Simulation summary

Mn2FeAl (space group Pmmm), (010) surface, ending in Mn over Fe and, on the other side, ending in Mn over Al by r²SCAN → γ_avg 1.91 J m-2, isotropic part of the mean tensile surface stress 0.5 N/m
SrAuSn3 (space group I4mm, tetragonal) by r²SCAN → heat of formation -0.45 eV/atom
CsZr2I9 (space group P2/c) by r2SCAN+rVV10 → heat of formation -1.21 eV/atom
Mg4Zn3O7 (space group R-3m, rhombohedral), at p = 8 GPa by r²SCAN → cell length a 2.953 Å, c-axis lattice parameter 50.58 Å, D_calc 5.288 g/cc, mean nearest-neighbour distance 2.077 Å, minimum distance from O to its nearest neighbors 2.063 Å, distance from O to its farthest first-shell neighbor 2.112 Å
Mg2Cd3S4Se (space group R3m, rhombohedral), (10-10)-plane biaxial strain: -0.75% by GGA-PBEsol → lowest zone-center optical phonon frequency (negative if imaginary) 25.97 cm⁻¹
aluminum selenide (Al2Se3) (space group Cc, monoclinic), Be replacing Al (Be_Al), 4a site at (0, 0.08, 0) by r2SCAN+rVV10 with HSE06 band edges (remark: further charges may be stable) → no-phonon line energy for electron trapping by the defect in charge state 0 2.09 eV, relaxation energy for electron capture in charge state 0 0.34 eV, avg. phonon energy (e⁻ capture at q = 0) 44 meV, lower bound on the electron–phonon coupling strength (Huang–Rhys S) for electron capture at defect charge 0 7.7, classical electron capture barrier for charge state 0 2.24 eV, emission peak energy for radiative electron capture in charge state 0 1.75 eV
Ti4C3N (space group Pm-3m), (110) surface, ending in half a plane of Ti2C2 over Ti2CN by r²SCAN → surface energy σ 2.58 J m-2
Ba2ZnZrS5 (space group Cmc2_1, orthorhombic) by r2SCAN + SOC (remark: The undoped crystal's own electrons and holes change the coefficient by 10 μV/K or more up to 10¹⁸ per cm³ at 900 K, and the second set's often at heavier doping and lower temperature too. Those values hang on the gap, and on giving electrons and holes the same relaxation time. r2SCAN usually makes a gap too narrow. HSE06 gives these bands a gap of 1.78 eV) → σa/τ (undoped, 600 K) 9.9e-05 ×10¹⁸ per Ω m s, σa/τ (undoped, 900 K) 0.010 ×10¹⁸ per Ω m s, σb/τ (undoped, 600 K) 9.2e-06 ×10¹⁸ per Ω m s, σb/τ (undoped, 900 K) 0.00069 ×10¹⁸ per Ω m s, intrinsic electrical conductivity in the c direction divided by the relaxation time at 600 K 3.4e-05 ×10¹⁸ per Ω m s, intrinsic electrical conductivity in the c direction divided by the relaxation time at 900 K 0.0031 ×10¹⁸ per Ω m s
P2S7 (space group P2_1/c, monoclinic) by r2SCAN+rVV10 → B/G 1.80, speed of longitudinal sound waves 3.17 km/s, S-wave velocity VS 1.79 km/s, average sound velocity 1.99 km/s, Debye characteristic temperature 204 K, κ_min 0.44 W/(m·K)
MoTe2/PbI2 bilayer by HSE06 with r2SCAN's spin-orbit shift → theoretical energy gap of PbI2 2.54 eV, theoretical energy gap of MoTe2 1.37 eV
Pd6ZnSb2 (space group P-62m) by r²SCAN → g(EF) 0.30 per eV per atom
KYNb2O6 (space group I-42m, tetragonal) by GGA-PBEsol → heat of formation -2.74 eV/atom
LiRa4Bi3O12 (space group Im-3m, cubic) by HSE → theoretical band-gap energy 1.80 eV
TaIrNiZn (space group I-4m2, tetragonal) by GGA-PBEsol → C13 210.8 GPa, C33 365.4 GPa, C44 108.1 GPa, isotropically averaged Drude plasma energy 1.602 eV, ab-plane unscreened plasma frequency 1.729 eV, bulk resistivity × MFP, directional mean 73.03 10⁻¹⁶ Ω m²
Pd2AgCu2In (space group P-6m2, hexagonal), at p = 12 GPa by r²SCAN → V/N 14.1 Å^3/atom
sulphur dioxide (SO2) (space group P2_1, monoclinic), at p = 6 GPa by r2SCAN+D3(BJ) → V/N 13.5 Å^3/atom; vs lab value: SO2 (Aea2) at ambient pressure: volume 18.45 Å³/atom (143 K, diffraction)
CaInVCl6 (space group P312, trigonal) by r2SCAN+U+rVV10 → saturation magnetization 0.091 T
NiMn3N4 (space group Pm-3m, cubic) by r²SCAN → G-modulus 135 GPa, E-modulus 336 GPa
Zr3RhPt2Zn3 (space group P-62m, hexagonal) by r²SCAN → reflectivity for light of wavelength 450 nm 54 %, reflectivity for light of wavelength 550 nm 52 %, reflectivity for light of wavelength 633 nm 51 %, reflectivity for light of wavelength 650 nm 50 %
C4H9NO2 (space group C2/c, monoclinic) by r2SCAN+rVV10 shifted to the HSE06 gap → static index of refraction (electronic only) 1.56, electronic dielectric constant 2.43, index of refraction n for 589 nm light 1.57, birefringence in the long-wavelength limit 0.046, birefringence value (Δn) at λ = 589 nm 0.049, constringence 68
Li2Ba4Cd3P6 (space group Cmcm, orthorhombic) by r2SCAN+rVV10 → bulk modulus 51 GPa
chalcopyrite copper indium telluride, N replacing Te (N_Te) by HSE → (0/−) thermodynamic transition level above the valence band edge 0.04 eV, (0/−) thermodynamic transition level below the conduction band edge 0.98 eV
HgBeS2 (space group Pna21) by r²SCAN → valence-band separation Ev1 − Ev2 0.00 eV
Si2C3H6Cl4 (space group P-1, triclinic) by r2SCAN+rVV10 → V/N 15.3 Å^3/atom; vs lab value: volume 15.90 Å³/atom (293 K, diffraction)